Ca2BiCrO6 in Cmc2_1
functional: HSE06
calculated least direct gap: 2.45 eV
calculated band gap with spin-orbit coupling: 2.46 eV

TaAu in P4/nmm
functional: r2SCAN
lattice constant a: 2.876 Å
lattice constant c: 8.510 Å
density: 17.83 g/cm³
mean distance to the nearest neighbour: 2.876 Å

ZnHfO3 in R3c, uniaxial [1-100] strain of +1.5%
functional: HISS
calculated band gap: 6.29 eV

Ag6Ga in R-3m
functional: r2SCAN
mean interband ε2 from 800 to 2500 nm: 25

C3H3O3F4 in C2/c
functional: r2SCAN+rVV10
electron density of states mass: 5.0 m_e
effective density of conduction states at 300 K: 2.8e+20 per cm³
distance to the next conduction band: 0.00 eV
hole mass: 5.3 m_e
hole density of states mass: 14 m_e
effective density of valence states at 300 K: 1.3e+21 per cm³

BaSr5S6 in C2/m
functional: r2SCAN with spin–orbit coupling
valence split off energy: 0.11 eV
valence spin splitting: 0.00 meV
valence spin splitting coefficient α: 0.00 eV Å
conduction spin splitting: 0.00 meV
conduction spin splitting coefficient α: 0.00 eV Å

Rb3Ca2NpS6 in C2/m
functional: r2SCAN+rVV10
electron density of states mass: 4.1 m_e
effective density of conduction states at 300 K: 2.1e+20 per cm³
distance to the next conduction band of its spin: 0.03 eV
distance to the conduction bottom of the other spin: 0.91 eV
hole mass: 6.2 m_e
hole density of states mass: 4.6 m_e

demicheleite-(Cl) (BiSCl) in Pnma
functional: r2SCAN, corrected for spin-orbit coupling
energy of formation: -0.67 eV/atom
measured: formation enthalpy = -208 kJ/mol, or -0.717 eV per atom (at 298 K, from decomposition pressures)